First-principles data

Task: estimate the DFT (r2SCAN) result for Co$_4$NiPt (space group Pmm2).
Answer: calculated band gap 0.00 eV

Task: estimate the hybrid DFT (HSE06) result for DyLi$_3$S$_6$Sm$_2$ (space group C2/m) (remark: 4f levels left out).
Answer: calculated band gap 2.74 eV

Task: estimate the vdW-DF-cx result for Mo$_2$PtS$_8$W (space group P$\bar{6}$m2).
Answer: calculated band gap 0.00 eV

Task: estimate the hybrid DFT (HSE06) result for Ba2CrO4 (space group P21/c).
Answer: calculated band gap 3.36 eV

Q: What does hybrid DFT (HSE06) give for Ba$_3$O$_6$Y$_2$ (space group Pbam)?
A: The calculated band gap is 4.00 eV.

Q: What does HSE12s give for In2Ga2P3As (space group R3m) (on the lattice of In2Ga2P3Sb)?
A: The calculated band gap is 1.01 eV.

Task: estimate the DFT (r2SCAN) result for Ba$_3$FeMn$_2$O$_9$ (space group P3m1).
Answer: calculated band gap 0.00 eV

Experimentally, Ge2Nb (P6422) has a band gap of 0 eV (a metal, no gap).
Q: What does r2SCAN+SOC give for C40 Ge$_2$Nb?
A: The calculated band gap is 0.00 eV.

Task: estimate the hybrid DFT (HSE06) result for DyPaN2Se (space group I4mm) (remark: 4f levels left out).
Answer: calculated band gap 2.57 eV

Q: What does DFT (r2SCAN) give for Ba2RhIrZn6 (space group R-3m)?
A: The calculated band gap is 0.00 eV.

As measured, unstrained Pd (Fm-3m) has a band gap of 0 eV (a metal, no gap).
Q: What does hybrid DFT (HSE06) give for Pd (biaxially strained by +1.5% in the (111) plane, cell otherwise fixed)?
A: The calculated band gap is 0.00 eV.

Q: What does HLE17 give for CdMg$_2$Te$_4$Zn (space group Cm)?
A: The calculated band gap is 2.12 eV.